formula; space group; functional; result; measured
IOF3; P212121; r2SCAN+rVV10; "G 14.1 GPa; modulus of elasticity in tension 33.7 GPa; negative ratio of transverse to axial strain 0.19; ρ 4.48 g/cm³; hydrostatic bulk modulus 17.8 GPa; universal anisotropy index A^U 0.95"; -
K4IrO4; C2/m; DFT-r2SCAN; "G 17.5 GPa; modulus of elasticity in tension 45.0 GPa; negative ratio of transverse to axial strain 0.28; ρ 4.02 g/cm³; hydrostatic bulk modulus 31.2 GPa; universal anisotropy index A^U 1.8"; -
Cd4Fe6Te13; I-43m; DFT-r2SCAN; "G 7 GPa; modulus of elasticity in tension 21 GPa"; -
V4MnRu; Cmmm; DFT-r2SCAN; "G 102 GPa; modulus of elasticity in tension 251 GPa; negative ratio of transverse to axial strain 0.23; ρ 7.68 g/cm³; hydrostatic bulk modulus 156 GPa; universal anisotropy index A^U 0.15"; -
BaPtS2; Cmcm; r2SCAN+rVV10; "G 16.6 GPa; modulus of elasticity in tension 44.7 GPa; negative ratio of transverse to axial strain 0.34; ρ 6.47 g/cm³; hydrostatic bulk modulus 46.8 GPa; universal anisotropy index A^U 3.9"; -
V5Ge3; P63/mcm; DFT-r2SCAN; "G 89 GPa; modulus of elasticity in tension 216 GPa"; -
CsScTe2; R-3m; r2SCAN+rVV10; "G 19.9 GPa; modulus of elasticity in tension 49.9 GPa; negative ratio of transverse to axial strain 0.25; ρ 5.07 g/cm³; hydrostatic bulk modulus 33.5 GPa; universal anisotropy index A^U 0.98"; -
Ca6Ge2O; Fm-3m; DFT-r2SCAN; "G 42.2 GPa; modulus of elasticity in tension 97.0 GPa; negative ratio of transverse to axial strain 0.15; ρ 3.05 g/cm³; hydrostatic bulk modulus 46.1 GPa; universal anisotropy index A^U 0.02"; -
Cu13Si2; P-1; DFT-r2SCAN; "G 52 GPa; modulus of elasticity in tension 141 GPa"; -
Sr3Mg7Sn4; C2/m; r2SCAN+rVV10; "G 30 GPa; modulus of elasticity in tension 72 GPa"; -
SrC2-II; C2/c; r2SCAN+rVV10; "G 17 GPa; modulus of elasticity in tension 46 GPa"; -
NbCrB3; Cmcm; DFT-r2SCAN; "G 224 GPa; modulus of elasticity in tension 517 GPa; negative ratio of transverse to axial strain 0.15; ρ 6.48 g/cm³; hydrostatic bulk modulus 249 GPa; universal anisotropy index A^U 0.10"; -
Ca2AgN; Cmcm; DFT-r2SCAN; "G 33.1 GPa; modulus of elasticity in tension 82.7 GPa; negative ratio of transverse to axial strain 0.25; ρ 4.16 g/cm³; hydrostatic bulk modulus 54.5 GPa; universal anisotropy index A^U 0.13"; -
Mg3Ag2Zn; P4/mmm; DFT-r2SCAN; "G 29.6 GPa; modulus of elasticity in tension 77.2 GPa; negative ratio of transverse to axial strain 0.31; ρ 5.51 g/cm³; hydrostatic bulk modulus 66.3 GPa; universal anisotropy index A^U 4.0"; -
SrHfGeO5; C2/c; DFT-r2SCAN; "G 49.3 GPa; modulus of elasticity in tension 129 GPa; negative ratio of transverse to axial strain 0.31; ρ 6.22 g/cm³; hydrostatic bulk modulus 107 GPa; universal anisotropy index A^U 3.6"; -
antimony tritelluride; C2/m; r2SCAN+rVV10; "G 17.8 GPa; modulus of elasticity in tension 43.3 GPa; negative ratio of transverse to axial strain 0.22; ρ 6.25 g/cm³; hydrostatic bulk modulus 24.0 GPa; universal anisotropy index A^U 1.8"; "Sb2Te3 (R-3m): shear modulus 18 GPa (polycrystal, 300 K, resonant ultrasound), Young's modulus 45 GPa (polycrystal, 300 K, resonant ultrasound); Sb2Te3 (alpha, rhombohedral, R-3m): bulk modulus 36.1 GPa (powder, equation of state from earlier experiments); Sb2Te3 (trigonal, R-3m): density 6.505 g/cm³"
Gd3InO6; Ia-3; DFT-r2SCAN; "G 54 GPa; modulus of elasticity in tension 144 GPa"; -
La2Ni4ZnGe3; P-4m2; DFT-r2SCAN; "G 38 GPa; modulus of elasticity in tension 103 GPa"; -
Ti5Ge; P-62m; DFT-r2SCAN; "G 55.4 GPa; modulus of elasticity in tension 145 GPa; negative ratio of transverse to axial strain 0.30; ρ 5.22 g/cm³; hydrostatic bulk modulus 123 GPa; universal anisotropy index A^U 0.33"; -
Al4VO7; Cmcm; r2SCAN+U; "G 58.6 GPa; modulus of elasticity in tension 153 GPa; negative ratio of transverse to axial strain 0.31; ρ 3.27 g/cm³; hydrostatic bulk modulus 126 GPa; universal anisotropy index A^U 0.41"; -
CdSiN2; Pna21; DFT-r2SCAN; "G 97 GPa; modulus of elasticity in tension 250 GPa"; -
Y2MgPtO6; R3; DFT-r2SCAN; "G 60.1 GPa; modulus of elasticity in tension 156 GPa; negative ratio of transverse to axial strain 0.30; ρ 6.87 g/cm³; hydrostatic bulk modulus 111 GPa; universal anisotropy index A^U 1.3"; -
orthorhombic scandium tungstate; -; DFT-r2SCAN; "G 25.0 GPa; modulus of elasticity in tension 60.6 GPa; negative ratio of transverse to axial strain 0.21; ρ 4.43 g/cm³; hydrostatic bulk modulus 31.6 GPa; universal anisotropy index A^U 0.90"; density 4440 kg/m³, or 4.44 g/cm³
Sc3Pd4Al2; P-3m1; DFT-r2SCAN; "G 37.2 GPa; modulus of elasticity in tension 101 GPa; negative ratio of transverse to axial strain 0.36; ρ 6.81 g/cm³; hydrostatic bulk modulus 118 GPa; universal anisotropy index A^U 0.85"; -
SnGe7Te8; Fm-3m; r2SCAN+rVV10; "G 45 GPa; modulus of elasticity in tension 106 GPa"; -
RhPdGe; Pnma; DFT-r2SCAN; "G 47.1 GPa; modulus of elasticity in tension 130 GPa; negative ratio of transverse to axial strain 0.38; ρ 10.7 g/cm³; hydrostatic bulk modulus 168 GPa; universal anisotropy index A^U 1.2"; -
ScMgCuAu; F-43m; DFT-r2SCAN; "G 40.1 GPa; modulus of elasticity in tension 106 GPa; negative ratio of transverse to axial strain 0.32; ρ 7.95 g/cm³; hydrostatic bulk modulus 97.9 GPa; universal anisotropy index A^U 1.1"; -
Sc4SbTe3; Cmmm; DFT-PBEsol; "G 35 GPa; modulus of elasticity in tension 89 GPa"; -
Cd2ZnBe7Te10; P1; r2SCAN+rVV10; "G 32 GPa; modulus of elasticity in tension 80 GPa"; -
BaCoRhGe2; I-4m2; DFT-r2SCAN; "G 41.1 GPa; modulus of elasticity in tension 102 GPa; negative ratio of transverse to axial strain 0.24; ρ 7.17 g/cm³; hydrostatic bulk modulus 62.2 GPa; universal anisotropy index A^U 0.89"; -
BaSrGeS4; P21/m; r2SCAN+rVV10; "G 17.9 GPa; modulus of elasticity in tension 46.4 GPa; negative ratio of transverse to axial strain 0.30; ρ 3.85 g/cm³; hydrostatic bulk modulus 37.6 GPa; universal anisotropy index A^U 2.4"; -
La8Sb3PTe4; R-3m; r2SCAN+rVV10; "G 32.8 GPa; modulus of elasticity in tension 83.3 GPa; negative ratio of transverse to axial strain 0.27; ρ 6.27 g/cm³; hydrostatic bulk modulus 60.4 GPa; universal anisotropy index A^U 2.0"; -